Simulation summary

[PBEsol] Pd7Pb [Fm-3m, No. 225], external pressure of 8 GPa: DOS within ~0.2 eV of E_F = 1.197 states/eV per atom
[rVV10] orthorhombic antimony(III) selenide [Pnma, No. 62], (010)-plane biaxial strain: -1% (remark: doubtful): energy difference ΔE with respect to the unstrained lattice = 0.858 meV per atom
[HSE06] CsCl-type cobalt monosilicide, (001)-plane biaxial strain: -2.25% (remark: without LO-TO splitting): maximum zone-center phonon frequency (no LO-TO splitting) = 300 cm^-1; vs experiment: unstrained CoSi (P213): highest zone-centre phonon 420 cm⁻¹ (single crystal, infrared reflectivity)
[r²SCAN] LaNi3PdB [P6/mmm, No. 191]: plasma frequency = 3.55 eV, square root of the mean-square Fermi velocity = 3.98 ×10⁵ m/s, resistivity–mean free path product (ρλ) = 16.9 ×10⁻¹⁶ Ω m², lowest Drude plasma frequency = 2.46 eV, plasma frequency along the direction where it is highest = 5.07 eV, resistivity × MFP along the best axis = 9.21 ×10⁻¹⁶ Ω m²
[PBEsol] β-mercuric sulfide [F-43m, No. 216], uniaxial [001] strain of -1%: theoretical band gap E_g = 0.0 eV; vs experiment: HgS (F-43m): optical gap 0.54 eV (film, absorption edge from transmission and reflection)
[r²SCAN] Sc2RuPdC [P4/mmm, No. 123]: interband contribution to ε_2 at 0.5 eV = 55, interband contribution to ε_2 at 0.75 eV = 28, interband contribution to ε_2 at 1 eV = 17, interband contribution to ε_2 at 1.25 eV = 21, interband contribution to ε_2 at 1.5 eV = 15, interband contribution to ε_2 at 2 eV = 9.4
[r²SCAN] Zr3AlO [Cmcm, No. 63]: theoretical density = 6.10 g/cm3, formation energy ΔE_cp relative to the most competing phases = 3 meV per atom, atomisation energy per atom = 6.12 eV atom⁻¹, D(E_F) = 0.48 per eV per atom
[r²SCAN] calcium selenate [Cmce, No. 64], T = 600 K: κ_lat = 2.0 W/m-K, isotopically pure lattice thermal conductivity = 2.0 W/m-K, lattice thermal conductivity at a grain size of 100 nm = 1.8 W/m-K, thermal diffusivity of the lattice = 0.73 mm²/s, C_V = 2.72 MJ/(m³ K), heat-capacity-weighted phonon–phonon linewidth in per cent of frequency = 6.0
[r²SCAN] Y3N2S [P63/mmc, No. 194]: PDOS(E_F) of yttrium 4d orbitals per eV per atom of Y = 0.34, PDOS(E_F) of nitrogen 2p orbitals per eV per atom of N = 0.028, PDOS(E_F) of sulfur 3p orbitals per eV per atom of S = 0.030
[r²SCAN] Sc2Mg2Ag2AuIn [P-4m2, No. 115]: optical reflectivity R at 450 nm = 36 %, optical reflectivity R at 550 nm = 44 %, optical reflectivity R at 633 nm = 54 %, optical reflectivity R at 650 nm = 56 %
[r²SCAN] Nb6WSn [Pm-3, No. 200]: density of states at the Fermi level = 0.59 per eV per atom
[r²SCAN+rVV10] BaGa [R-3m, No. 166]: plasma frequency = 1.55 eV, square root of the mean-square Fermi velocity = 3.65 ×10⁵ m/s, resistivity–mean free path product (ρλ) = 77.6 ×10⁻¹⁶ Ω m², lowest Drude plasma frequency = 1.46 eV, plasma frequency along the direction where it is highest = 1.60 eV, resistivity × MFP along the best axis = 70.0 ×10⁻¹⁶ Ω m²